{"formula": "PtRuMoTa", "sg": "No. 47", "xc": "DFT-r2SCAN", "calculated band gap [eV]": 0.0}
{"formula": "InTi6C", "sg": "No. 148", "xc": "DFT-r2SCAN", "mean Bader charge (Ti) [e]": 0.67, "mean Bader charge (In) [e]": -1.58, "mean Bader charge (C) [e]": -2.47}
{"formula": "HgTi2Cl4", "sg": "No. 12", "case": "under 1.5 GPa pressure", "xc": "rVV10", "volume [Å³ per atom]": 23}
{"formula": "PtIr2RuLa6", "sg": "No. 146", "xc": "DFT-r2SCAN", "states at the Fermi level [per eV per atom]": 0.45}
{"formula": "Be2Nb", "sg": "No. 227", "measured": "density = 5.279 g/cm³ (X-ray density)", "xc": "DFT-r2SCAN", "shear modulus [GPa]": 110, "Young's modulus [GPa]": 268, "Poisson ratio": 0.22, "density [g/cm³]": 5.29, "hydrostatic bulk modulus [GPa]": 159, "universal anisotropy index": 0.00}
{"formula": "chalcopyrite magnesium silicon nitride", "case": "+2% (001) biaxial strain", "measured": "MgSiN2 (Pna21): smallest direct gap = 6.35 eV (film, optical transmittance)", "xc": "DFT-HSE06", "calculated smallest direct gap [eV]": 4.951}
{"formula": "P2/c ScTaO4(110) on P-43m Cu3VS4(110)", "xc": "r2SCAN+rVV10", "work of separation [J/m²]": 0.828, "shortest distance across [Å]": 2.06, "interface dipole [eV]": -0.351}
{"formula": "C12H11ClO4S", "sg": "No. 2", "xc": "DFT-HSE06", "calculated least direct gap [eV]": 4.41, "calculated band gap with spin-orbit coupling [eV]": 4.31}